How well do first-principles methods describe beta-NaFeO2-type MgSiN2?

### Shear modulus
| source | value | notes |
|---|---|---|
| experiment | 113 GPa | powder |
| LDA | 108 GPa | calculated |
| HSE06 | 114 GPa | calculated |
| PBE | 104.7 GPa | calculated |
| PBEsol | 104 GPa | calculated |
| r2SCAN+rVV10 | 113 GPa | calculated |
| r2SCAN | 114 GPa | calculated |

### Heat capacity at 300 K
| source | value | notes |
|---|---|---|
| experiment | 61.72 J/(mol K) | heat capacity, polycrystal, 300 K, adiabatic calorimetry |
| a learned potential, quasi-harmonic to first order, at constant pressure, without any electrons' part, on a structure that the potential relaxed and DFT didn't | 60.4 J/(K mol MgSiN2) | calculated |
| r2SCAN | 61.2 J/(K mol MgSiN2) | calculated |
| first-order quasi-harmonic phonons in HSE06 (with r2SCAN's k-mesh correction) | 60.8 J/(K mol MgSiN2) | calculated |

### Bulk modulus
| source | value | notes |
|---|---|---|
| experiment | 184 GPa | powder |
| PBE | 171 GPa | calculated |
| HSE06 | 188.5 GPa | calculated |
| the RPA on the bulk modulus (on r2SCAN's orbitals) | 185 GPa | calculated |
| AFQMC on the volume (with the RPA's size correction) | 188.5 GPa | calculated |
| PBEsol | 178 GPa | calculated |
| r2SCAN | 186 GPa | calculated |
| LDA | 188 GPa | calculated |
| r2SCAN+rVV10 | 188 GPa | calculated |

### Young's modulus
| source | value | notes |
|---|---|---|
| experiment | 281 GPa | ceramic |
| LDA | 272 GPa | calculated |
| PBEsol | 260 GPa | calculated |
| PBE | 261 GPa | calculated |
| r2SCAN+rVV10 | 283 GPa | calculated |
| HSE06 | 285 GPa | calculated |
| r2SCAN | 284 GPa | calculated |

### Poisson's ratio
| source | value | notes |
|---|---|---|
| experiment | 0.246 | powder |
| experiment | 0.237 | ceramic |
| r2SCAN | 0.25 | calculated |

### Lattice thermal conductivity at 300 K
| source | value | notes |
|---|---|---|
| experiment | 23 W/(m K) | thermal conductivity, ceramic, 300 K |
| experiment | 21.9 W/(m K) | thermal conductivity, ceramic |
| Slack's formula on r2SCAN's elastic constants | 24.81 W/(m K) | calculated |
| Boltzmann equation in PBEsol | 52.38 W/(m K) | calculated |
| Boltzmann equation in r2SCAN+rVV10 | 59.59 W/(m K) | calculated |
| Boltzmann equation in r2SCAN | 58.3 W/(m K) | calculated |
| Boltzmann equation in the hybrid HSE06, by the Boltzmann equation in HSE06 | 58.52 W/(m K) | calculated |
| Boltzmann equation in the hybrid HSE06 | 58.5 W/(m K) | calculated |
| r2SCAN | 58 W/(m K) | calculated |